DFT results

Formula & Space group & Case & Method & Remark & Result & measured \\
\hline
tetragonal Co4 In1 Ti5 & P4/mmm & - & r2SCAN & - & elastic constant (C11) 245 GPa; elastic constant (C12) 64.5 GPa; elastic constant (C13) 109 GPa; elastic constant (C33) 185 GPa; elastic constant (C44) 79.8 GPa; elastic constant (C66) 78.6 GPa & - \\
Se$_{52}$Te$_{30}$In$_{11}$Sn$_7$ glass & - & - & r2SCAN+rVV10 & a learned potential made the glass; this method failed its lab check; its conductivities tend to be low & Allen-Feldman thermal conductivity (600 K) 0.152 W/(m K) & - \\
monoclinic F4 Ti1 Tl1 & C2/c & - & r2SCAN+U & - & largest spin moment within a sphere 0.70 μB; mean spin splitting in the top 1 eV of filled states 0.005 eV; mean spin splitting in the bottom 1 eV of empty states 0.028 eV; best other order less best altermagnet 0.0 meV per magnetic atom & - \\
orthorhombic Cl6 Na1 O2 W2 & Imm2 & - & r2SCAN+U+rVV10 & - & field gradient Vzz (Na) 0.17 ×10²¹ V/m²; field gradient's asymmetry (Na) 0.27; quadrupole coupling size (Na) 0.432 MHz; highest NQR line (Na) 0.218 MHz & - \\
orthorhombic F4 Hg1 Sr1 & Cmcm & - & PBEsol & - & formation energy -2.56 eV/atom & - \\
hexagonal Sn3 Zr5 & P6$_3$/mcm & - & r2SCAN+rVV10 & - & shear modulus 61 GPa; Young's modulus 155 GPa & - \\
BaWO4 & P21/m & - & r2SCAN & - & shear modulus 38.9 GPa; Young's modulus 95.4 GPa; Poisson ratio 0.23; density 7.13 g/cm³; hydrostatic bulk modulus 45.2 GPa; universal anisotropy index 3.5 & BaWO4 (scheelite, I41/a): bulk modulus = 52 GPa (300 K, powder x-ray diffraction under pressure); BaWO4 (tetragonal, I41/a): density = 6.35 g/cm³ \\
cubic H1 Li6 O5 P1 & F$\bar{4}$3m & - & r2SCAN & - & volume 10.4 Å³/atom & - \\
SrMg2Si2 & P21/m & - & r2SCAN & - & volume 22.9 Å³/atom & - \\
rhombohedral Ca2 Mg3 Zn1 & R$\bar{3}$m & - & r2SCAN & - & elastic constant (C11) 68.2 GPa; elastic constant (C12) 19.9 GPa; elastic constant (C13) 14.9 GPa; elastic constant (C33) 74.5 GPa; elastic constant (C44) 21.8 GPa; elastic constant (C14) 7.6 GPa & - \\
orthorhombic Pt1 Sn1 & Pnma & - & r2SCAN & - & field gradient Vzz (Sn) 10.1 ×10²¹ V/m²; field gradient's asymmetry (Sn) 0.76 & - \\
RbTmMgTe3 & Cmcm & - & r2SCAN+rVV10 & - & formation energy -1.42 eV/atom & - \\
orthorhombic Ag1 Mg1 O6 Pt2 & Cmmm & calculated at 600 K & r2SCAN & - & lattice thermal conductivity within one 100 nm grain (a) 4.6 W/(m K); lattice thermal conductivity within one 100 nm grain (b) 3.6 W/(m K); lattice thermal conductivity within one 100 nm grain (c) 9.0 W/(m K) & - \\
hexagonal Bi1 Mg14 Sb1 & P$\bar{6}$m2 & - & r2SCAN & - & resistivity times mean free path along worst axis 21.0 ×10⁻¹⁶ Ω m² & - \\
tetragonal Ag1 Ti2 Zr3 & P4/mmm & - & SOGGA & - & density of states within about 0.4 eV of the Fermi level 1.107 states/eV per atom & - \\
ZnSe (001) with a TiAl overlayer & - & - & r2SCAN with HSE06 band edges & this method failed a lab check: a barrier's change between two contacts on one III–V crystal; this method failed a lab check: a barrier's change between two nitrides or other such compounds on Si or Ge & electron barrier 1.09 eV; hole barrier 1.20 eV & - \\
Sr2Pt3AuAl4 & P-4m2 & - & r2SCAN & - & colour CIELAB (L*) 86; colour CIELAB (a*) 0.00; colour CIELAB (b*) 5; colour CIELAB (C*) 5 & - \\
tetragonal O10 Sr4 V3(001) surface & I4/mmm & outermost layer O, subsurface Sr & r2SCAN & - & outer atoms move out from slab middle (O) -0.03 Å & - \\
amorphous ZrO2 & - & O vacancy, mean over sites & HSE06 & this method missed its lab check; a learned potential made the glass; only 6 of 12 sites gave a value & vertical level above valence band (charge +1 to 0) 5.11 eV; vertical level below conduction band (charge +1 to 0) 0.17 eV & - \\
rhombohedral Au6 Ba2 In1 Si1 & R$\bar{3}$m & - & r2SCAN & - & nearest neighbours (Au–Si) 2.43 Å; nearest neighbours (Au–In) 2.73 Å; nearest neighbours (Ba–Au) 3.61 Å & - \\
rhombohedral Co2 Ga1 Ni1 Sc4 & R$\bar{3}$m & - & r2SCAN & - & states at the Fermi level per eV per atom of its element (Sc 3d) 0.43; states at the Fermi level per eV per atom of its element (Co 3d) 0.21; states at the Fermi level per eV per atom of its element (Ni 3d) 0.27; states at the Fermi level per eV per atom of its element (Ga 4s) 0.013; states at the Fermi level per eV per atom of its element (Ga 4p) 0.095 & - \\
orthorhombic Ba1 S4 Sr3 & Cmmm & - & r2SCAN & - & lowest optical phonon at the zone centre (negative if imaginary) 77.98 cm⁻¹; mean lattice thermal conductivity at 300 K 6.295 W/(m K); mean lattice thermal conductivity at 300 K with a single isotope of each element 6.330 W/(m K) & - \\
alpha-tin selenide & - & substitutional thulium on the tin site, growth conditions giving the lowest defect formation energy & r2SCAN+rVV10 with HSE06 band edges & further charges may be stable & formation energy with Fermi level in mid gap 1.04 eV & - \\
stannite-type Cu$_2$HgSnSe$_4$ & - & - & r2SCAN & - & lowest optical phonon at the zone centre (negative if imaginary) 35.99 cm⁻¹ & - \\